DFT results

Calculations on hexagonal Li7Fe2N3 (No. 191) with r2SCAN yield a magnetization M of 0.00 μ_B/atom. When unstrained Sb (R-3m) is measured, the resistivity is 41.7 μΩ cm (293 K, handbook value). With PBEsol, we obtain for rhombohedral Sb (R-3m) (-2% biaxial strain in the (0001) plane) a ρ(300 K) of 40.1 μΩ-cm.